Calculated properties

We ran r²SCAN on chromium iridium nitride (Cr<sub>2</sub>IrN) in R3m and found that its Cr–N nearest-neighbor distance is 2.00 Å and its Cr–Ir nearest-neighbor distance is 2.65 Å.

We ran r²SCAN on the Ti-Nb-Pd compound TiNbPd<sub>6</sub> in P4/mmm and found that its Nb–Pd nearest-neighbor distance is 2.77 Å, its distance between nearest palladium atoms is 2.77 Å and its Ti–Pd nearest-neighbor distance is 2.77 Å.

When Cl on Se's site in TeSe in P1 (site 1a at 0.5 0.23 0.68) is calculated with r²SCAN+rVV10 with HSE06 band edges (remark: further charges may be stable), the (+/0) thermodynamic transition level above the valence band edge is 0.65 eV and the donor ionization energy (+/0) is 0.37 eV.

We ran PBEsol+D3(BJ) on Bi<sub>2</sub>Cu<sub>2</sub>O<sub>2</sub>SSe in P4mm (+2.4% [001] uniaxial strain, lateral dimensions fixed) and found that its calculated direct band gap is 0.689 eV. As measured, unstrained BiCuOS0.5Se0.5 (alloy, P4/nmm) has a band gap of 0.89 eV (infrared diffuse reflectance).

We ran r²SCAN on the Ca-Pd-Ga compound Ca<sub>3</sub>Pd<sub>8</sub>Ga in R3m and found that its intraband plasma frequency is 3.21 eV, its RMS Fermi velocity is 4.23 ×10⁵ m/s, its bulk resistivity × electron mean free path is 21.0 ×10⁻¹⁶ Ω m², its smallest principal plasma frequency is 2.94 eV, its ħω_p (max) is 3.34 eV and its ρ × λ (best axis) is 19.3 ×10⁻¹⁶ Ω m².

When the junction between GaAsP (P fraction 0.5) and GaAsSb (Sb fraction 0.0625) grown on GaAs<sub>0.8125</sub>Sb<sub>0.1875</sub>(001) is calculated with HSE06+SOC, the CBM of GaAs<sub>0.9375</sub>Sb<sub>0.0625</sub> relative to GaAs<sub>0.5</sub>P<sub>0.5</sub> is -0.340 eV, the VBM of GaAs<sub>0.5</sub>P<sub>0.5</sub> relative to GaAs<sub>0.9375</sub>Sb<sub>0.0625</sub> is -0.163 eV, the calculated bandgap of GaAs<sub>0.5</sub>P<sub>0.5</sub> is 1.478 eV and the calculated bandgap of GaAs<sub>0.9375</sub>Sb<sub>0.0625</sub> is 0.976 eV.

When potassium copper tantalum selenide (KCu<sub>2</sub>TaSe<sub>4</sub>) in Ama2 is calculated with r²SCAN+rVV10, the absolute value of the nuclear quadrupole coupling constant of tantalum is 499 MHz and the highest pure quadrupole resonance frequency of tantalum is 107 MHz.

We ran optB86b-vdW on the Ti-Pt-Re compound Ti<sub>2</sub>PtRe in P4/mmm and found that its mean density of states in a window of roughly ±0.2 eV centred on E<sub>F</sub> is 0.661 states/eV per atom and its Fermi-surface average of v<sub>F</sub> is 3.910 10⁵ m/s.

We ran r²SCAN on rubidium strontium osmium oxide (RbSr<sub>2</sub>OsO<sub>5</sub>) in Immm and found that its average volume per atom is 15.4 Å3/atom.

When the (110) surface of LuCu2O4 in C2/c (ending in half a plane of Cu over LuO) is calculated with r²SCAN, the directionally averaged tensile surface stress is 0.1 N/m.

When ZnAl2SnN4 in I-4 (on the lattice of ZnGa2SnN4) is calculated with PBEsol+U, the calculated direct band gap is 1.603 eV.

When a Ta<sub>Co</sub> center in cobalt silicide (Co<sub>3</sub>Si) in P6<sub>3</sub>/mmc (1 in every 18 substituted) is calculated with AM05 (remark: doubtful: it includes the strain energy of another functional's geometry), the substitutional energy is 0.14 eV.

We ran SG4 on Sc4Ru3Si in P4/mmm (remark: doubtful: it includes the strain energy of another functional's geometry) and found that its E<sub>f</sub> is -0.58 eV/atom.

When rubidium neptunium chloride (Rb<sub>2</sub>NpCl<sub>8</sub>) in C2/m is calculated with r²SCAN+U, the EFG V<sub>zz</sub> (Rb) is 0.94 ×10²¹ V/m², the rubidium electric field gradient (EFG) asymmetry parameter is 0.53, the absolute value of the nuclear quadrupole coupling constant of rubidium is 3.03 MHz and the highest pure quadrupole resonance frequency of rubidium is 1.58 MHz.

We ran r²SCAN+rVV10 shifted to the HSE06 gap on barium strontium manganese selenide (BaSrMnSe<sub>3</sub>) in Cmcm and found that its n<sub>∞</sub> is 2.27, its electronic contribution to the dielectric constant is 5.16, its n at 589 nm is 2.41, its long-wavelength birefringence is 0.047, its birefringence at a wavelength of 589 nm is 0.066 and its photon energy at which the direct absorption coefficient reaches 1 μm⁻¹ is 3.18 eV.

When La5Co2Sb in I4/mcm is calculated with r²SCAN, the number of electrons in occupied 5d states per La atom is 2.3, the lanthanum 5d band centre (filled states only, Fermi level at zero) is -1.72 eV, the number of electrons in occupied 4f states per La atom is 0.2, the lanthanum 4f band centre (filled states only, Fermi level at zero) is -1.19 eV, the number of electrons in occupied 3d states per Co atom is 7.8 and the cobalt 3d band centre (filled states only, Fermi level at zero) is -1.78 eV.